Compound	Space group	System	Functional	Remark	Highest Γ-point phonon frequency [cm-1]	experiment
CaCoOS	P6_3mc	-	r2SCAN	without LO-TO splitting	645	-
ordered CdSe0.8S0.2	P3m1	-	r2SCAN+rVV10	without LO-TO splitting	290	-
MgHg6Te7	R3m	uniaxial [0001] strain of +1.6%, laterally clamped	PBEsol	without LO-TO splitting	246	-
BaCo2V2O8	R-3	-	r2SCAN+U	without LO-TO splitting	949	-
CsH3P2O7·H2O	P-1	-	r2SCAN	without LO-TO splitting	3733	-
Na4SrSi3O9	R32	-	r2SCAN	has imaginary modes; without LO-TO splitting	1070	-
Zr4TiTaN6	Amm2	-	PET-MAD-S 1.6 (machine-learned potential)	without LO-TO splitting	674	-
ordered In0.25Al0.75P	P3m1	-	HSE06	without LO-TO splitting	466	-
β-KSiH3	Pnma	-	r2SCAN	without LO-TO splitting	2000	-
rhombohedral Bi2Se3	-	[0001] axis strained uniaxially by -4.5%	GFN1-xTB (tight binding)	without LO-TO splitting	204	unstrained Bi2Se3 (R-3m): highest zone-centre phonon 173 cm⁻¹ (Raman)
AgCd2InSe4	I-42m	-	r2SCAN	without LO-TO splitting	204	-
L12 Pd3Sn	Pm-3m	+1.5% biaxial strain in the (111) plane	r2SCAN	without LO-TO splitting	195	-
ZrPd2CoSi4	Pm	-	MACE-MPA-0 (machine-learned potential)	doubtful: it relaxed to a cell whose proportions differ from the given one's by over 8%; without LO-TO splitting	376	-
ordered In0.5Al0.5P0.75As0.25	Amm2	-	PBEsol	without LO-TO splitting	410	-
FeSi-type RuSi	-	-	PET-MAD-S 1.6 (machine-learned potential)	without LO-TO splitting	404	-
BaAgSeF	P4/nmm	+3% uniaxial strain along [100], other dimensions held	PET-OMAD-S+D3(BJ) (machine-learned potential)	without LO-TO splitting	256	-